Q: What does rVV10 give for monoclinic LaY<sub>5</sub>Cl<sub>6</sub> (Cm)?
A: The density is 3.837 g/cm3, the average nearest-neighbor distance is 2.795 Å, the cell parameter a is 6.539 Å, the b-axis lattice constant is 11.32 Å, the c lattice constant is 9.556 Å and the β (conventional cell) is 103.2 degrees.

Task: estimate the r2SCAN meta-GGA result for a (001)-oriented monoclinic LaNiGa surface (P2<sub>1</sub>/c) (outermost layer Ni, subsurface LaGa).
Answer: surface energy γ 1.4 J m⁻²

Task: estimate the HSE06 hybrid DFT result for ZnO (P3m1) (+1.2% biaxial strain in the (0001) plane) (remark: without LO-TO splitting).
Answer: ω<sub>max</sub>(Γ) 561 cm-1
In experiments on ZnO (P63mc), the highest zone-centre phonon is 552 cm⁻¹ (the silent B1 mode, at 10 K, by inelastic neutron scattering, on a single crystal).

Q: What does r2SCAN meta-GGA give for V3Cu4 (P6/mmm)?
A: The electrical resistivity at 300 K is 44 uOhm cm.

Task: estimate the r2SCAN meta-GGA result for Sc3Au2Zn9 (Immm).
Answer: mean Sc Bader volume 12.1 Å^3, mean Au Bader volume 22.6 Å^3 and mean Zn Bader volume 16.8 Å^3

Task: estimate the r2SCAN meta-GGA result for Sc2CuIn8 (P4/mmm).
Answer: bulk elastic modulus 66 GPa

Q: What does r2SCAN with HSE06 band edges give for Si on Al's site in AlVO4 (I-4) (in the growth that favours it most) (remark: further charges may be stable)?
A: The formation energy with the Fermi level at midgap is 0.27 eV.

Task: estimate the r2SCAN+rVV10 result for monoclinic Y<sub>6</sub>Sb<sub>2</sub>PTe<sub>3</sub> (C2/m).
Answer: ⟨q<sub>Bader</sub>⟩(Y) 1.71 e, ⟨q<sub>Bader</sub>⟩(Sb) -1.85 e, ⟨q<sub>Bader</sub>⟩(P) -2.20 e and ⟨q<sub>Bader</sub>⟩(Te) -1.46 e

Q: What does DFT (PBEsol) give for monoclinic Al<sub>4</sub>InGaP<sub>4</sub>As<sub>2</sub> (Cm) (+3% [001] uniaxial strain)?
A: The volume per atom is 22 A^3/atom.

Q: What does r2SCAN meta-GGA give for rhombohedral Ni<sub>4</sub>Ga<sub>3</sub>Ge (R3)?
A: The average formation energy E<sub>f</sub> for a vacancy set is 0.77 eV.

Q: What does r2SCAN meta-GGA give for amorphous Ge<sub>0.27</sub>As<sub>0.34</sub>Te<sub>0.39</sub> (remark: a learned potential made the glass)?
A: The static relative permittivity ε<sub>r</sub> is 16.3.

Task: estimate the HSE06 with spin–orbit coupling result for orthorhombic Sr<sub>2</sub>Bi<sub>3</sub> (Pnna).
Answer: intrinsic electrical conductivity in the a direction divided by the relaxation time at 300 K 25 ×10¹⁸ per Ω m s, intrinsic electrical conductivity in the a direction divided by the relaxation time at 600 K 25 ×10¹⁸ per Ω m s, intrinsic electrical conductivity in the a direction divided by the relaxation time at 900 K 26 ×10¹⁸ per Ω m s, undoped conductivity σ along lattice vector b divided by scattering time τ at 300 K 190 ×10¹⁸ per Ω m s, undoped conductivity σ along lattice vector b divided by scattering time τ at 600 K 190 ×10¹⁸ per Ω m s and undoped conductivity σ along lattice vector b divided by scattering time τ at 900 K 190 ×10¹⁸ per Ω m s